Computed values

| compound | symmetry | system | experiment | theory | remark | maximum zone-center phonon frequency (no LO-TO splitting) [cm^-1] |
|---|---|---|---|---|---|---|
| CdGa₂Se₄ | #111 | in the unit cell of ZnGa₂Se₄ | unstrained CdGa2Se4 (I-4): highest zone-centre phonon 257 cm⁻¹ (single crystal, room-temperature Raman) | LDA | without LO-TO splitting | 278 |
| Cu₂HgGeSe₂S₂ | #42 | - | - | r2SCAN | without LO-TO splitting | 338 |
| CaGeBr6 | Fm-3m | - | - | PET-MAD-S 1.6 (machine-learned potential) | without LO-TO splitting | 216 |
| Sr₂(CN₂)Cl₂ | #12 | - | - | r2SCAN | without LO-TO splitting | 2038 |
| TiRuAs | P-62m | - | - | PBEsol | without LO-TO splitting | 313 |
| Ba₂VO₄ | #14 | - | - | r2SCAN+U | without LO-TO splitting | 764 |
| Al₄P₂AsSb | #82 | - | - | PET-OMAD-S (machine-learned potential) | without LO-TO splitting | 418 |
| Ca6Co3FeO12 | C2 | - | - | r2SCAN+U | without LO-TO splitting | 657 |
| YP5 | P21/m | +1.6% uniaxial strain along [010] | - | HSE06 | without LO-TO splitting | 516 |
| rock-salt LaSb | - | - | - | r2SCAN+rVV10 | without LO-TO splitting | 121 |
| Ca2MgMoO6 | P21/c | - | - | r2SCAN | without LO-TO splitting | 801 |
| Sc₄As₃S | #65 | -1% equibiaxial strain in (001) | - | HSE06 | without LO-TO splitting | 299 |